Crystal & Space group & Case & Theory & Remark & Result & measured \\
\hline
barium antimonate & P-31m & - & DD-r2SCANH with spin-orbit coupling & - & calculated bandgap 6.48 eV & - \\
KLuTiO4 & Pnma & - & DFT-r2SCAN & - & net magnetic moment μ 0.00 μ_B/atom & - \\
fluorite-type LaH2 & Fm-3m & - & DFT-r2SCAN & - & lowest optical phonon frequency at Γ (imaginary shown as negative) 807.3 cm-1; electron-phonon coupling strength λ 0.260; electronic mean free path ℓ at 300 K 8.095 nm & - \\
KAu3S2 & P6_3/mmc & - & DFT-HSE06 & - & calculated bandgap 1.82 eV & - \\
ordered BaMg2Sb1.5As0.5 & Cm & - & PET-OMAD-S (machine-learned potential) & - & transverse wave speed c_T in a polycrystalline solid 2.375 km s⁻¹; Debye temperature from elastic wave velocities 251.3 K & - \\
Dy4Te3S4 & C2/m & - & DFT-r2SCAN & - & E_f -1.99 eV atom⁻¹ & - \\
Ba2VWO6 & P4/mmm & - & r2SCAN+U & - & theoretical density 7.61 g cm⁻³; energy relative to competing phases 42 meV/atom & - \\
rutile SnO2 & P42/mnm & -0.8% biaxial strain in the (001) plane & DFT-PBEsol & - & harmonic average of the effective mass of holes over crystal directions 1.401 mₑ; G_VRH 87.34 GPa; Young's modulus (Voigt–Reuss–Hill average) 228.8 GPa; second-order elastic constant C11 237.7 GPa; second-order elastic constant C12 176.8 GPa & unstrained SnO2 (P42/mnm): Young's modulus = 263 GPa (298 K); unstrained SnO2 (cassiterite (rutile structure), P42/mnm): C11 = 261.7 GPa (298 K), C12 = 177.2 GPa (298 K); unstrained SnO2 (rutile, P42/mnm): shear modulus = 101.8 GPa \\
CsCl-type YZn & - & - & PET-OMAD-S (machine-learned potential) & - & cell volume per atom 21.8 Å³ per atom & volume = 22.56 Å³/atom (diffraction) \\
Ni3H4 & Pm-3m & - & DFT-r2SCAN & - & E_f -0.02 eV atom⁻¹ & - \\
ordered Sn0.75Si0.25O2 & Cmmm & - & PW91 & - & harmonic average of the effective mass of holes over crystal directions 1.677 mₑ & - \\
Mg3PbSe4 & Pm-3m & - & WC & doubtful: it includes the strain energy of another functional's geometry & PbSe–MgSe mixing energy (Fm-3m endmembers as reference) 107.2 meV/atom & - \\